Simulation summary

| crystal | symmetry | system | theory | remark | volume [Å³ per atom] | observed |
|---|---|---|---|---|---|---|
| 6H-SiC | - | under 2.5 GPa | GFN1-xTB (tight binding) | - | 11 | SiC (6-layer polytype, P63mc) at ambient pressure: volume 10.36 Å³/atom (diffraction) |
| Fe$_{3}$Co$_{2}$PtNi$_{2}$ | Fmmm | - | r²SCAN | doubtful: it relaxed to a cell whose proportions differ from the given one's by over 8% | 12 | - |
| BiCdSe$_{2}$Cl | C2/m | - | r2SCAN+rVV10 | - | 26 | - |
| Rb$_{3}$Sr$_{2}$PtO$_{6}$ | C2/m | - | r²SCAN | - | 17 | - |
| Ca3Pd2Pt7 | R-3m | - | r²SCAN | - | 18 | - |
| Zr$_{3}$Ir$_{2}$RhIn$_{3}$ | P$\bar{6}$2m | - | PET-MAD-S 1.6 (machine-learned potential) | - | 19 | - |
| phi-AgIn$_{2}$ | I4/mcm | - | PBEsol | - | 22 | volume 22.17 Å³/atom (diffraction) |
| Cs₂NaRhF₆ | Fm-3m | - | SG4 | - | 17 | - |